Simulation summary

iridarsenite (IrAs<sub>2</sub>) | DFT (PBEsol) | lattice constant a 6.059 Å | lattice constant b 6.076 Å | lattice constant c 6.170 Å | cell angle β 113.16 degrees [experiment: a = 6.055, b = 6.072, c = 6.159 Å (powder, on the paper's own axes)]
Bi<sub>3</sub>SbO<sub>7</sub> (No. 2), As incorporated on the Bi sublattice (AsBi) (6-fold site), sublattice concentration 1/12 | hybrid DFT (HSE06) | lattice constant a 6.653 Å | lattice constant b 7.082 Å | lattice constant c 7.607 Å | mean distance from the doped site to its 6 nearest neighbours 2.440 Å | change in volume per atom 0.521 %
beta-Cs<sub>2</sub>SO<sub>4</sub> | rVV10 | lattice constant a 8.188 Å | lattice constant b 6.246 Å | lattice constant c 10.926 Å [experiment: a = 8.239, b = 6.256, c = 10.937 Å (diffraction, on the paper's own axes)]
MgIrP (No. 14), Pt incorporated on the Ir sublattice (PtIr), 25% Pt substitution | DFT (r2SCAN) | lattice constant a 5.332 Å | lattice constant b 5.176 Å | lattice constant c 7.577 Å | mean distance from the doped site to its 3 nearest neighbours 2.369 Å | change in volume per atom 0.875 %
Pt3TeSSe4 (P3m1) | r2SCAN+D3(BJ) | lattice constant a 3.754 Å | lattice constant c 15.61 Å | density 9.248 g/cm³ | mean distance to the nearest neighbour 2.519 Å | shortest distance from S to its first shell of neighbours 2.473 Å | longest distance from S to its first shell of neighbours 2.473 Å
In<sub>2</sub>GaN<sub>3</sub> (No. 156) | DFT (r2SCAN) | lattice constant a 3.415 Å | lattice constant c 8.423 Å | density 6.663 g/cm³ | mean distance to the nearest neighbour 2.047 Å
ZrNi<sub>2</sub>Si<sub>2</sub> (No. 139), uniaxial strain ε = +0.75% along [001] | DFT (r2SCAN) | lattice constant a 3.740 Å | lattice constant c 9.714 Å | density 6.472 g/cm³ | mean distance to the nearest neighbour 2.383 Å | shortest distance from Zr to its first shell of neighbours 2.891 Å | longest distance from Zr to its first shell of neighbours 3.065 Å [experiment: unstrained ZrNi2Si2 (I4/mmm): a = 3.75, c = 9.68 Å (diffraction)]
TaN (P-62m), -1.6% biaxial strain in the (0001) plane | DFT (r2SCAN) | lattice constant a 5.118 Å | lattice constant c 2.932 Å | density 14.60 g/cm³ | mean distance to the nearest neighbour 2.063 Å | shortest distance from Ta to its first shell of neighbours 2.019 Å | longest distance from Ta to its first shell of neighbours 2.150 Å [experiment: unstrained TaN (ε, hexagonal, P-62m): a = 5.185, c = 2.908 Å (powder, Debye-Scherrer X-ray diffraction), density = 13800 kg/m³]
Hf<sub>3</sub>TiS<sub>5</sub>Se<sub>3</sub> (No. 8) | rVV10 | lattice constant a 12.69 Å | lattice constant b 7.332 Å | lattice constant c 5.968 Å | density 5.865 g/cm³ | mean distance to the nearest neighbour 2.540 Å | β of the conventional cell 90.09 °
Al<sub>2</sub>Se<sub>2</sub>Te (No. 109), I incorporated on the Te sublattice (ITe), sublattice concentration 1/8 | hybrid DFT (HSE06) | lattice constant a 7.402 Å | lattice constant c 10.71 Å | mean distance from the doped site to its 2 nearest neighbours 2.682 Å | change in volume per atom 1.132 %
MnFeNi2 (P4/mmm), Al substituting for Ni, 1 in 16 | DFT (PBEsol) | lattice constant a 3.485 Å | lattice constant c 3.587 Å | mean distance from the doped site to its 12 nearest neighbours 2.522 Å | change in volume per atom 0.752 %
orpiment (As<sub>2</sub>S<sub>3</sub>), Bi incorporated on the As sublattice (BiAs) (site 2 of 2), sublattice concentration 1/16 | r2SCAN+D3(BJ) | lattice constant a 4.286 Å | lattice constant b 9.653 Å | lattice constant c 12.24 Å | mean distance from the doped site to its 3 nearest neighbours 2.583 Å | change in volume per atom 0.930 %
Tl<sub>2</sub>Hg<sub>3</sub>S<sub>4</sub> (No. 15) | r2SCAN+D4 | lattice constant a 11.640 Å | lattice constant b 6.731 Å | lattice constant c 13.144 Å | cell angle β 114.57 degrees
Y<sub>2</sub>Ag<sub>2</sub>Al<sub>3</sub> (No. 12) | DFT (r2SCAN) | lattice constant a 10.62 Å | lattice constant b 4.394 Å | lattice constant c 6.796 Å | density 5.492 g/cm³ | mean distance to the nearest neighbour 2.781 Å | β of the conventional cell 115.2 °
defect chalcopyrite HgIn<sub>2</sub>Te<sub>4</sub> (No. 82) | optB88-vdW | lattice constant a 6.342 Å | lattice constant c 12.609 Å [experiment: a = 6.186, c = 12.37 Å (defect chalcopyrite, 298 K, structure assignment uncertain)]
CoPt<sub>3</sub> (No. 139) | DFT (PBEsol) | lattice constant a 3.823 Å | lattice constant c 7.700 Å